{"compound": "Hf₆Li₂NaB₁₄", "space_group": "#166", "method": "r2SCAN meta-GGA", "V/N [Å3/atom]": 11}
{"compound": "In₃Ti₃Sc", "space_group": "#176", "method": "r2SCAN meta-GGA", "V/N [Å3/atom]": 20}
{"compound": "MoY₆O₁₂", "space_group": "#148", "method": "r2SCAN meta-GGA", "V/N [Å3/atom]": 13}
{"compound": "Lu₂Si₂O₇", "space_group": "#96", "method": "r2SCAN meta-GGA", "V/N [Å3/atom]": 12, "experiment": "volume = 11.70 Å³/atom (293 K, diffraction)"}
{"compound": "Tl2PaPu2S6", "space_group": "C2/m", "method": "r2SCAN+rVV10", "V/N [Å3/atom]": 29}
{"compound": "InBH₄", "space_group": "#137", "method": "r2SCAN meta-GGA", "V/N [Å3/atom]": 13}
{"compound": "K₂TeO₃", "space_group": "#9", "method": "MACE-MPA-0 (machine-learned potential)", "V/N [Å3/atom]": 21, "experiment": "K2TeO3 (P-3): volume = 20.11 Å³/atom (diffraction)"}
{"compound": "MnBiO₄", "space_group": "#63", "method": "r2SCAN+U", "V/N [Å3/atom]": 15}
{"compound": "In₂ZnLa₃", "space_group": "#123", "method": "r2SCAN meta-GGA", "V/N [Å3/atom]": 29}
{"compound": "Al₂Pt₃Nb", "space_group": "#123", "method": "r2SCAN meta-GGA", "V/N [Å3/atom]": 15}
{"compound": "HfKO₃", "space_group": "#12", "method": "r2SCAN meta-GGA", "V/N [Å3/atom]": 14}
{"compound": "InGeTe₃", "space_group": "#162", "method": "vdW-DF3-opt1", "V/N [Å3/atom]": 31}